First-principles data

r²SCAN gives CoOs3Ir6 (P4/nmm, #129) a volume per atom of 13.9 Å³ per atom.
r2SCAN, static, by perturbation theory predicts that Rb6HgSe4 (P63mc, #186) has a static powder SHG coefficient of 2.17 pm/V and a static second-harmonic d coefficient for like polarizations in the most favorable direction of 5.30 pm/V.
PBEsol gives Zr (Fm-3m) a volume per atom of 22.2 Å³ per atom. Experiment gives Zr (Im-3m) a volume of 23.72 Å³/atom (diffraction).
PBEsol predicts that half-Heusler MgPdSb has a line resistivity at 8 nm linewidth and 300 K (square cross-section) of 21.0 micro-ohm cm.
LDA predicts that MgZnO2 (R3m) (remark: without LO-TO splitting) has a highest phonon wavenumber at q = 0 (without LO–TO splitting) of 568 cm^-1.
PBEsol gives NbMo2Al (P42/mmc, #131) a volume per atom of 15.6 Å³ per atom.
r²SCAN gives B4P4N4Se3 (P3, #143) a calculated Kane parameter E_p for the transition across the lowest direct bandgap of 0.21 eV.
r²SCAN gives CaSiN2 (Pna21, #33) a calculated minimum direct energy gap of 3.97 eV. Measurements on CaSiN2 (orthorhombic, Pbca) find an optical gap of 4.16 eV (powder, diffuse reflection spectrum).
r2SCAN+D4 gives CuC4N3 (P-1) a formation energy from the elements of 0.46 eV/atom.
r²SCAN gives GaGeP (P3m1, #156) (remark: or more) a heaviest principal electron mass of 50 mₑ and a m_h* along the heaviest direction of 50 mₑ.
r2SCAN with independent particles and HSE06's gap gives vacancy-ordered double perovskite Rb2PdBr6 (Fm-3m, #225) a maximum theoretical power conversion efficiency (PCE) of a solar absorber layer 50 nm thick of 11.8 %.
r2SCAN+rVV10 gives NiAs-type CrSe (P63/mmc) a D_calc of 5.72 g/cc, an energy relative to competing phases of 42 meV/atom, a cohesive energy E_c of 3.91 eV/atom and a density of states at the Fermi energy of 0.31 per eV per atom. In experiments on CrSe (P63/mmc), the density is 6.1 g/cm³.